| formula | space group | system | method | result | expt. |
|---|---|---|---|---|---|
| SnCd2Pb2Se5 | P-1, triclinic | under an applied pressure of 2 GPa | DFT-r2SCAN | hole conductivity effective mass (directional harmonic mean) 0.345 m_0 | - |
| YMnGa4 | Pmma | - | r²SCAN+SOC | magnetocrystalline anisotropy K 0.38 MJ/m³; magnetic anisotropy ΔE 0.25 meV per magnetic atom | - |
| kyawthuite (BiSbO4) | - | - | DFT-r2SCAN | static relative permittivity 20 | static permittivity = 19.3 (powder, microwave dielectric measurement) |
| Sc2In4O9 | P-3c1 | Sn on In's site, site 4d at 1/3 2/3 0.31, in the growth that favours it most | r²SCAN with HSE06 band edges | formation energy with the Fermi level at midgap -1.16 eV | - |